DFT results

1. Ir3Pt (P4/mmm): DFT-r2SCAN bulk modulus B0 346 GPa
2. CsTl₄Sb₂ (Cmmm, No. 65): r2SCAN+rVV10 perceptual lightness L* 78, CIELAB red-green coordinate a* 1, b* 4, colour coordinate C* (CIELAB) 4
3. monolayer PtTe₂ stacked on monolayer GaS: r2SCAN+rVV10 interlayer binding energy 12.83 meV/Å^2, interlayer distance 3.625 Å, interface dipole 0.076 eV
4. BiAuO₂ (C2/c, No. 15): DFT-HSE06 net magnetic moment μ 0.00 μ_B/atom
5. Zr₂Ni₉Ga (P4/mmm, No. 123): DFT-r2SCAN d ln M/d ln V 1.80, bulk modulus (K) 192 GPa
6. Pd₂Si(0001) on top of hexagonal GaN(0001)A: r2SCAN+rVV10 (remark: this method failed a lab check: work of separation) W_sep 3.20 J/m²
7. AlN (aluminum nitride), -1% uniaxial deformation along [0001]: DD-r2SCANH calculated smallest direct gap 6.668 eV; vs observed: unstrained AlN (2H, P63mc): band gap 6.2 eV (direct)
8. FeB (Cmcm): DFT-r2SCAN formation energy -0.27 eV atom⁻¹; vs observed: FeB (Pnma): formation enthalpy -71.2 kJ/mol (powder, 298 K)
9. orthorhombic silicon diarsenide (Pbam, No. 55), (010) surface, outermost layer As, subsurface 2 As: r2SCAN+rVV10 cleavage energy Ecl 21.3 meV/Å^2, isotropic surface stress f (tensile positive) -0.1 N/m
10. TiMnIrGe (F-43m): DFT-r2SCAN Ti-projected mean phonon frequency 271 cm⁻¹, Mn-projected mean phonon frequency 235 cm⁻¹, Ir-projected mean phonon frequency 139 cm⁻¹, Ge-projected mean phonon frequency 194 cm⁻¹
11. NbRhPt₄ (C2/m, No. 12): DFT-r2SCAN reflectance (λ = 450 nm) 63 %, reflectance (λ = 550 nm) 65 %, reflectance (λ = 633 nm) 62 %, reflectance (λ = 650 nm) 63 %
12. NbIr₃(110) on top of CoGa(110): r2SCAN+rVV10 W_sep 4.75 J/m², shortest interatomic distance across the interface 2.52 Å, Φ(NbIr₃) − Φ(CoGa) -0.438 eV
13. Cu₂PtS₄ (Imma, No. 74): DFT-HSE06 calculated SOC-corrected band gap 0.00 eV
14. AuScTe₂ (Amm2, No. 38): DFT-HSE06 calculated VBM–CBM gap 0.00 eV
15. beta-Al2TiO5 (Cmcm), +1.2% uniaxial strain along [010]: DFT-PBEsol volume 10.2 Å^3/atom
16. LaYZn₂As₂O₂ (P4mm, No. 99), Hᵢ: r2SCAN with HSE06 band edges (+1/−1) level relative to the valence band maximum 0.69 eV, (+1/−1) level's depth below the conduction band minimum 0.88 eV
17. Y₂SnGe (P2₁/m, No. 11): DFT-r2SCAN absorption cross section per particle volume (C_abs/V) for a small sphere immersed in water, 400 to 700 nm 12 μm²/μm³, absorption cross section per particle volume (C_abs/V) for a small sphere immersed in water, 700 to 1350 nm 7.7 μm²/μm³
18. coesite (silicon dioxide): r2SCAN+rVV10 formation energy -3.05 eV atom⁻¹; vs observed: formation enthalpy -906.31 kJ/mol (coesite, 298 K)
19. CmHSe (P-6m2): DFT-r2SCAN calculated Eg^dir 2.27 eV
20. anatase (titania), -0.8% uniaxial deformation along [001]: Buckingham (force field) lowest optical phonon frequency at Γ (imaginary shown as negative) 227.2 cm⁻¹
21. rocksalt samarium monotelluride, valence configuration includes 4f: B3LYP net magnetic moment μ 3.00 μ_B/atom
22. BeHg₃Te₄ (I4̄2m, No. 121): DFT-PBEsol a 6.276 Å, unit cell dimension c 12.49 Å, mass density 7.570 g/cm3, mean nearest-neighbor separation 2.582 Å
23. Cr₅B₃ (I4/mcm, No. 140): DFT-r2SCAN axial thermal expansivity (1/a)(da/dT) at 300 K 4.8 ×10⁻⁶ K⁻¹, linear thermal expansion coefficient αb at 300 K 4.8 ×10⁻⁶ K⁻¹, c-axis CTE at 300 K 8.3 ×10⁻⁶ K⁻¹; vs observed: linear thermal expansion coefficient 13.7 10⁻⁶/K (Cr5B3 type), linear thermal expansion coefficient 13.7 10⁻⁶/K (300 to 1300 K)
24. SiGe₄C (P3m1, No. 156), 6 GPa: HISS (remark: without LO-TO splitting) highest Γ-point phonon frequency 720 cm⁻¹
25. orange mercury(II) iodide (I4₁/amd, No. 141): r2SCAN+rVV10 occupation n_5d per Hg atom 10, centre of gravity of the occupied Hg 5d states with respect to the top of the valence band -6.26 eV, occupation n_5p per I atom 5.4, centre of gravity of the occupied I 5p states with respect to the top of the valence band -1.61 eV
26. NiAsS (P213): DFT-r2SCAN size of the As NMR quadrupolar coupling CQ 150 MHz, highest nuclear quadrupole resonance frequency of arsenic 75.0 MHz, electric field gradient Vzz at S 6.61 ×10²¹ V/m², EFG asymmetry parameter η at the S site 0.00, size of the S NMR quadrupolar coupling CQ 11.1 MHz, highest nuclear quadrupole resonance frequency of sulfur 5.55 MHz
27. Ba₂GeSi (Amm2, No. 38): DFT-r2SCAN perceptual lightness L* 69, CIELAB red-green coordinate a* 1, b* -4, colour coordinate C* (CIELAB) 4
28. MgMn4O8 (P-1): r2SCAN+U shifted to the HSE06 gap calculated optical absorption onset relative to Eg 0.28 eV, direct absorption onset at α = 10 μm⁻¹ 4.12 eV, α_direct at λ = 589 nm 0.00 per μm, photovoltaic efficiency limit of a 0.5 μm film from direct optical transitions 6.6 %
29. LiNp2VO8 (Cmmm): DFT-r2SCAN Np local moment 1.35 μ_B, V local moment 0.86 μ_B
30. Sr₂Y₂Cu₂O₇ (Ima2, No. 46): DFT-HSE06 calculated VBM–CBM gap 2.88 eV
31. Cs₃RbAg₂P₂ (Pm, No. 6): DFT-HSE06 calculated VBM–CBM gap 1.59 eV
32. CoCu₃C₆N₆ (P3̄1m, No. 162): DFT-PBEsol electron band mass 2.02 m₀